Be₁₄Ni₃Zr₂ [R3̄m] by r²SCAN => magnetic moment 0.00 μB per atom
CuLiS [P4̄2m] by r²SCAN => ρ_calc 3.38 g/cm3, energy relative to competing phases 39 meV atom⁻¹, cohesion energy 3.64 eV/atom
Al₃MoO₆ [R3̄] by r2SCAN+U => ΔHf -3.01 eV/atom
AcNiO₃ [Pm3̄m] by r²SCAN => V/N 11.8 Å3/atom
Li₃O₄Sb [I4/mmm] by HSE06@PBE => calculated minimum vertical band gap 4.047 eV
AgRu₃ [P4/mmm] by GGA-PBEsol => calculated band-gap energy 0.00 eV
Ga2AlTe3 [Cm] by r2SCAN+rVV10 => magnetic moment 0.00 μB per atom
B₂O₅Si [C2] by AFQMC on cohesion (with the RPA's size correction) => auxiliary-field QMC cohesive energy E_coh 6.53 eV/atom, correlation share of E_coh 27 %
Na2Te [Fm-3m], -2.4% biaxial strain in the (001) plane, other dimensions held by GGA-PBE => electron effective mass 0.22 mₑ
β-BiI by an optimally tuned hybrid (PBE-based) => tuned SR EXX fraction 21.8 %, Wannier function spread (tuning orbital) 5.54 Å²
TaNb [Cmme] by r²SCAN => ρ_calc 12.60 g/cm3, energy relative to competing phases 5 meV atom⁻¹, cohesion energy 7.20 eV/atom, density of states at the Fermi energy 1.36 per eV per atom
zinc-blende Sn₀.₅Ge₀.₅ by GFN1-xTB (tight binding) (remark: without LO-TO splitting) => highest phonon wavenumber at q = 0 (without LO–TO splitting) 229 cm^-1
MnO₃Zn [R3̄] by r²SCAN => magnetic moment 0.60 μB per atom
AgCuCl2 [R-3m] by GGA-PBEsol => softest optical mode frequency at q = 0 (negative if unstable) -42.84 cm^-1
γ-AlTi by LAK (remark: doubtful: the cell and its end members may not have kept one structure) => enthalpy of mixing ΔH_mix with respect to pure Fm3̄m aluminum and Fm3̄m titanium -487.7 meV atom⁻¹
GeInTeZr [P4/nmm] by r²SCAN => V/N 23.6 Å3/atom
C₄CuN₃ [Ima2] by DD-r2SCANH with spin-orbit coupling => difference between the lowest direct and fundamental band gaps (E_dir − Eg) in DD-r2SCANH 0.06 eV
HfSi2PoO8 [I-4m2] by r²SCAN => V/N 11.6 Å3/atom
10^19 cm⁻³ Nb-doped WSe₂ from growth at 1100 °C and anion share 0.75 by r2SCAN => log10 of the p-type carrier density in 1/cm³ 18.62, solid solubility as log10(atoms/cm³) 21.08, supersaturation in energy terms -1.11 eV
Ag₃CsSe₂ [C2/m] by HSE => calculated Eg^dir 1.28 eV
Br₆CrTi [P4₂/m] by r2SCAN+U+rVV10 (remark: the magnetic order is undecided) => largest atomic magnetic moment 2.87 Bohr magnetons, magnetization 0.10 T, E(lowest non-FM order) − E(FM) -64.5 meV per magnetic atom
ordered Mg₀.₅Zn₀.₅O [P4̄m2], ε_biax = -0.8% in the (100) plane by HSE06@PBE => calculated minimum vertical band gap 3.753 eV [measured: Mg0.5Zn0.5O (alloy, P63mc): band gap = 4.5 eV (film)]
Ca₂P₂Se₆ [P2₁/c] by r²SCAN => magnetic moment 0.00 μB per atom
CuGaS₂ [P3m1] by BLYP => calculated band-gap energy 0.00 eV [measured: CuGaS2 (chalcopyrite, I-42d): band gap = 2.38 eV (298 K)]
Ruddlesden-Popper Ba2SnO4 [I4/mmm], at 4.5 GPa by WC => calculated minimum vertical band gap 3.346 eV
rock-salt SrS [Fm-3m], at 3 GPa by HSE06@PBE => calculated minimum vertical band gap 3.881 eV [measured: SrS (NaCl type, Fm-3m) at ambient pressure: smallest direct gap = 4.83 eV (single crystal, 2 K, direct gap at X point)]
NiAs-type NiS, at a pressure of 10 GPa by r²SCAN => e-ph resistivity at room temperature (I ∥ ab) 44.93 μΩ·cm, phonon contribution to the c-axis resistivity at room temperature 23.14 μΩ·cm, e-ph coupling constant 0.598, electronic mean free path at room temperature 3.705 nm
InGa2BO6 [Pnma] by r²SCAN => electron effective mass 0.32 mₑ
K₂S [Fm3̄m], at a pressure of 2 GPa by GGA-PBE => V/N 31.5 Å3/atom [measured: K2S (Fm-3m) at ambient pressure: volume = 33.65 Å³/atom (diffraction)]
Ge₂LaRu₂ [I4/mmm] by r²SCAN => ρ_calc 8.58 g/cm3, energy relative to competing phases -129 meV atom⁻¹, cohesion energy 5.59 eV/atom, density of states at the Fermi energy 0.38 per eV per atom
AgTi₂ [I4/mmm] by GGA-PBEsol => in-plane ρ0 × λ (⊥ c) 16.03 10⁻¹⁶ Ω m², ρλ figure of merit for c-axis transport 9.929 10⁻¹⁶ Ω m²
C₂MoSc [Cmcm] by r²SCAN => net transport spin polarization along the majority-spin direction 0.0 %, smallest unscreened plasma frequency for any polarisation direction 1.89 eV, intraband plasma frequency maximised over crystal directions 2.57 eV, ρλ product 37.0 10⁻¹⁶ Ω m², best-axis ρλ product 27.9 10⁻¹⁶ Ω m², ρ × λ (worst-case axis) 59.8 10⁻¹⁶ Ω m²